Task: estimate the r²SCAN result for the (110) surface of CdGeN2 (I-42d) (ending in N over CdGe).
Answer: calculated E_gap at the surface 1.07 eV

Task: estimate the r²SCAN+rVV10 result for BaP2Se8Sn (P-3) (T/K = 300).
Answer: 50% thermal conductivity accumulation frequency 34 cm-1 and 90% thermal conductivity accumulation frequency 163 cm-1

Task: estimate the rVV10 result for MoN2F4 (P-1) (-1.6% uniaxial strain along [100]).
Answer: maximum spin magnetic moment on a single atom 1.197 Bohr magnetons, energy relative to the unstrained structure 1.613 meV per atom and longitudinal stress in uniaxial tension (+) or compression (−) -1.981 GPa

Task: estimate the HSE06 result for rhombohedral Al4C3 (R-3m).
Answer: calculated band-gap energy 2.2 eV
As measured, it has a band gap of 2.3 eV (single crystal, optical absorption).

Task: estimate the r²SCAN result for In substituting for Cd (site 3 of 3) in CdHgTe2 (P3m1) (1 in 9) (remark: doubtful).
Answer: substitution energy E_sub 0.6 eV

Q: What does r²SCAN+rVV10 with HSE06 band edges give for BaZnF4(010) (Cmc21) with an InP(110) (F-43m) overlayer?
A: The E_v(film) - E_v(substrate) is 4.60 eV and the E_c(film) - E_c(substrate) is -1.18 eV.

Task: estimate the r²SCAN+rVV10 result for ClHTeZr (R3m).
Answer: in-plane (ab) hole effective mass 0.70 m0 and m*_h,∥c 2.0 m0

Q: What does r²SCAN+rVV10 give for TiOF2 (C2221) (at 300 K)?
A: The median group velocity of heat-carrying phonons along the direction of highest thermal conductivity is 2.8 km s⁻¹ and the median lifetime of the phonons responsible for heat conduction along the easiest heat-flow direction is 4.9 ps.

Task: estimate the r²SCAN result for FeLiPt6 (Fm-3m).
Answer: average partial charge on lithium by Bader partitioning 0.87 e, average partial charge on iron by Bader partitioning 1.03 e and average partial charge on platinum by Bader partitioning -0.32 e

Task: estimate the r²SCAN+rVV10 with HSE06 band edges result for an interstitial H atom in As2BK3 (C2/c).
Answer: (1+/0) charge transition level above the VBM 0.54 eV, (1+/0) charge transition level below the CBM 1.56 eV, (0/1-) charge transition level above the VBM 0.88 eV and (0/1-) charge transition level below the CBM 1.23 eV

Q: What does r²SCAN give for BaF (Fddd)?
A: The V/N is 33 Å³/atom.

Task: estimate the r²SCAN result for MnPd9Zn2 (P4/mmm).
Answer: B_0 167 GPa

Task: estimate the HSE06 result for Co2O12S3 (R-3c).
Answer: calculated minimum direct energy gap 2.16 eV

Task: estimate the GGA-PBEsol result for cubic NSc.
Answer: DOS near E_F (about ±0.4 eV) 0.043 states/eV per atom, isotropic shear modulus μ (Hill approximation) 166.4 GPa, polycrystalline Young's modulus (Hill) 396.4 GPa, single-crystal elastic constant C11 429.4 GPa, single-crystal elastic constant C12 106.4 GPa and single-crystal elastic constant C44 169.7 GPa

Q: What does r²SCAN give for Mg3(BO3)F3 (P63/m) (at 300 K)?
A: The median velocity of phonons carrying heat along the worst-conducting direction is 3.1 km s⁻¹ and the τ_median of heat carriers along the axis of smallest κ is 9.2 ps.

Task: estimate the r²SCAN+rVV10 result for FGe4In4O13 (F-43m).
Answer: reflectivity difference ΔR between polarisations at λ = 633 nm 0 points, imaginary part of the interband dielectric function averaged over 800–2500 nm 0.7, spectrally averaged (700–1350 nm) volume-normalised absorption of a small nanosphere in water 11.9 μm² per μm³ and spectrally averaged (400–700 nm) volume-normalised absorption of a small nanosphere in water 1.9 μm² per μm³